DFT results

Formula	Space group	Case	Method	Remark	Result	observed
α-Ga<sub>2</sub>O<sub>3</sub>	R-3c	temperature: 300, bands: hse06, carriers: electrons, doping: 19	AMSET (r²SCAN's bands fitted to HSE06's, with spin-orbit coupling)	-	AMSET thermopower at n = 10¹⁹ cm⁻³ and T = 300 K -109 μV K⁻¹; peak n-type thermoelectric power factor S²σ at 300 K from AMSET 4.2 μW/(cm K²); maximum n-type power factor along the best axis at 300 K (AMSET) 4.3 μW/(cm K²); best-to-worst-axis S²σ ratio at 300 K from AMSET, at the electron concentration that maximizes the best-axis S²σ 1.0; maximum n-type thermoelectric figure of merit at 300 K for an assumed κ<sub>L</sub> 0.12	-
WRhNi<sub>2</sub>	I4/mmm	(100) plane strained biaxially by -1%	HSE	doubtful: the average over energy may be far from the value at the Fermi level itself, and can even change the other way	mean density of states in a window of roughly ±0.2 eV centred on E<sub>F</sub> 0.463 states/eV per atom	-
face-centered cubic Zr	-	-	PET-OMAD-S (machine-learned potential)	-	volume 22 Å³/atom	Zr (Im-3m): volume = 23.72 Å³/atom (diffraction)
RbTlTe	Pnma	-	r²SCAN+rVV10	-	volume 39 Å³/atom	-
ZrRu3C	Pm-3m	holes	r²SCAN+SOC	The undoped crystal's own electrons and holes change the coefficient by 10 μV/K or more up to 10²¹ per cm³ at 300 K, up to 10²¹ at 600 K and up to 10²¹ at 900 K, and the second set's often at heavier doping and lower temperature too. Those values hang on the overlap, and on giving electrons and holes the same relaxation time. r2SCAN can close a real gap. HSE06 gives these bands no gap	Seebeck coefficient (1e+18 cm⁻³ doping, 300 K) 0 μV K⁻¹; Seebeck coefficient (1e+19 cm⁻³ doping, 300 K) 0 μV K⁻¹; Seebeck coefficient (1e+20 cm⁻³ doping, 300 K) 0 μV K⁻¹; Seebeck coefficient (1e+21 cm⁻³ doping, 300 K) 0 μV K⁻¹	-
HfPt<sub>2</sub>Zn<sub>3</sub>	P6/mmm	-	r²SCAN	-	density of electronic states at ε<sub>F</sub> 0.56 per eV per atom	-
LuLaO<sub>2</sub>	R-3m	(11-20) facet, 5.1-Å-thick slab	r²SCAN	-	work function φ 2.9 eV	-
hexagonal MoN (10-10)/cubic BeS (110) interface	-	-	r²SCAN+rVV10	-	minimum atom–atom distance between film and substrate 1.60 Å	-
RbBa2Cl5	Immm	-	r²SCAN+rVV10	-	energy above the convex hull 93 meV/atom; E<sub>coh</sub> per atom 4.23 eV per atom; calculated density 3.29 g/cm3	-
Sc<sub>3</sub>Au<sub>2</sub>Al<sub>4</sub>	C2/m	-	SevenNet-0 (machine-learned potential)	-	volume 18 Å³/atom	-
MgScCrS<sub>4</sub>	Imma	-	r²SCAN shifted to the HSE06 gap	-	refractive index extrapolated to infinite wavelength 2.50; ε<sub>inf</sub> 6.24; index of refraction at 589 nm 2.71; static electronic birefringence 0.038; refractive-index anisotropy at 589 nm 0.056; direct-transition absorption onset at α = 1 × 10⁴ cm⁻¹ 2.78 eV	-
WMoNi<sub>4</sub>	Pmmm	-	r²SCAN	-	average Bader volume per W atom 13.8 Å3; average Bader volume per Mo atom 13.3 Å3; average Bader volume per Ni atom 11.3 Å3	-
NpSe<sub>4</sub>Cl<sub>6</sub>	P-1	-	r²SCAN+rVV10	-	hole effective mass at 15° from [01−1] 8.4 m_0; hole effective mass m<sub>h</sub>* at 25° from the (100) normal 12 m_0; hole effective mass at 6° from [1−1−1] 21 m_0	-
SrBi2ZrO6	R3	-	r²SCAN	-	magnitude of C<sub>Q</sub>(Zr) 29.0 MHz; max. NQR freq. (Zr) 8.69 MHz	-
Zr<sub>3</sub>Pd<sub>4</sub>As<sub>4</sub>	I-42m	-	r²SCAN	-	unit-cell parameter a 6.102 Å; lattice parameter c 11.98 Å; calculated density 7.438 g/cm3; mean nearest-neighbor separation 2.613 Å; As–neighbour distance averaged over the 4 closest atoms 2.626 Å	-
NiRh<sub>4</sub>Ir	C2/c	-	r²SCAN	-	total magnetic moment per atom 0.4 Bohr magnetons per atom	-
L12 PdAu3	Pm-3m	-	HSE	-	formation energy per atom -0.1 eV per atom	PdAu3 (alloy, Fm-3m): formation enthalpy = -32 kJ/mol (298 K, direct reaction calorimetry)
Nb<sub>3</sub>VMo<sub>8</sub>	Immm	-	r²SCAN	-	modulus of rigidity (G) 102 GPa; tensile modulus 269 GPa; Poisson's ratio 0.31; calculated density 9.51 g/cm3; incompressibility K 241 GPa; elastic anisotropy (universal index) 0.37	-
Na<sub>2</sub>LiPS<sub>4</sub>	I-42m	-	r²SCAN	-	in-plane electron effective mass m*<sub>ab</sub> 0.61 m_0; electron effective mass m<sub>e</sub>* along the c direction 0.83 m_0	-
PbLa<sub>2</sub>TiO<sub>6</sub>	R-3	-	HSE	-	calculated density 6.981 g/cm3; mean nearest-neighbor separation 2.104 Å; unit-cell parameter a 6.075 Å; lattice parameter c 14.04 Å; ⟨d<sub>NN</sub>⟩ (Pb site, 6-fold coordination) 2.505 Å	-
xenotime-type EuAsO<sub>4</sub>	-	-	r²SCAN	-	total magnetic moment per atom 1.0 Bohr magnetons per atom	-
MnP-type WP	Pnma	-	r²SCAN	-	volume 15 Å³/atom	volume = 14.39 Å³/atom (diffraction)
ZrSe2IBr	P-1	-	r²SCAN+rVV10	-	electron effective mass parallel to the layers 3.1 m_0; density of states effective mass for electrons 4.7 m_0; conduction-band effective DOS at 300 K 2.6e+20 cm^-3; CB1–CB2 separation 0.52 eV; hole effective mass 1.9 m_0; in-plane hole effective mass 2.3 m_0	-
monoclinic HfO<sub>2</sub>	-	Mg substituting for Hf complexed with a Li interstitial	HSE	the host may rearrange around Mg_Hf–Li_i(+1)	metastable (+1/0) charge transition level above the VBM 1.31 eV; metastable (+1/0) charge transition level below the CBM 4.38 eV	-